Measured properties

According to lab measurements, CdSnAs2 (I-42d, 16 atoms per cell) has a unit cell volume of 442.8 Å³.

In the laboratory, Ce2Fe17C3 (R-3m, hexagonal axes, Z = 3) shows a unit cell volume of 830.3 Å³.

In the laboratory, PrIO (P4/nmm, Z = 2, diffraction) shows a unit cell volume of 153 Å³.

In the laboratory, TiSb (NiAs type, P63/mmc, 4 atoms per cell) shows a unit cell volume of 90.46 Å³.

In the laboratory, CaBPO5 (P3221, Z = 3, Rietveld refinement of powder X-ray data) shows a unit cell volume of 255.5 Å³.

In the laboratory, C10H7N2 (P-1, Z = 2, 150 K, diffraction) shows a unit cell volume of 383.8 Å³.

In the laboratory, Ba2CaWN4 (Fddd, 128 atoms per cell, 293 K, diffraction) shows a unit cell volume of 2339 Å³.

According to lab measurements, La2Mn2Se2O3 (I4/mmm, 18 atoms per cell, single crystal, 100 K, single-crystal X-ray diffraction) has a unit cell volume of 320.4 Å³.

According to lab measurements, NaP2H8C2NO6 (P-1, Z = 2, 298 K, diffraction) has a unit cell volume of 384.6 Å³.

In the laboratory, CsHg5Cl11 (C2/m, Z = 2, diffraction) shows a unit cell volume of 979.5 Å³.

According to lab measurements, C3H5O3 (C2, 44 atoms per cell, 296 K, diffraction) has a unit cell volume of 406.3 Å³.

According to lab measurements, Sr2CuO4 (I4/mmm, 14 atoms per cell, oxygen content 4-δ) has a unit cell volume of 180.1 Å³.

In the laboratory, Na2MoO4 (Fd-3m, Z = 8, 298 K, time-of-flight neutron powder diffraction) shows a unit cell volume of 755.8 Å³.

According to lab measurements, Bi2Se3 (tetradymite type, R-3m, Z = 3, hexagonal axes) has a unit cell volume of 424.7 Å³.

According to lab measurements, NaTl (NaTl type, Fd-3m, Z = 8) has a unit cell volume of 419.7 Å³.

According to lab measurements, K2CaNiN6O12 (Fm-3, 88 atoms per cell, diffraction) has a unit cell volume of 1106 Å³.

In the laboratory, BaMn2As2 (tetragonal ThCr2Si2-type, I4/mmm, 10 atoms per cell, 10 K, neutron powder diffraction) shows a unit cell volume of 231.5 Å³.

According to lab measurements, Cu2H14C5N2Cl4 (P212121, 108 atoms per cell, 293 K, diffraction) has a unit cell volume of 1209 Å³.

In the laboratory, Ca2Fe2O5 (Pnma, 36 atoms per cell, 300 K, diffraction) shows a unit cell volume of 448.5 Å³.

In the laboratory, C5H11O7N13 (P-1, 72 atoms per cell, 160 K, diffraction) shows a unit cell volume of 669.8 Å³.

According to lab measurements, Hf54Os17 (Immm, 142 atoms per cell, diffraction) has a unit cell volume of 2847 Å³.

In the laboratory, Na2Se2 (Li2O2 type, P63/mmc, Z = 2, X-ray diffraction) shows a unit cell volume of 200.2 Å³.

According to lab measurements, NpRu2 (cubic Laves phase (MgCu2 type), Fd-3m, 24 atoms per cell) has a unit cell volume of 412.8 Å³.

According to lab measurements, PbPt3 (L1_2 (AuCu3 type), Pm-3m, Z = 1) has a unit cell volume of 65.94 Å³.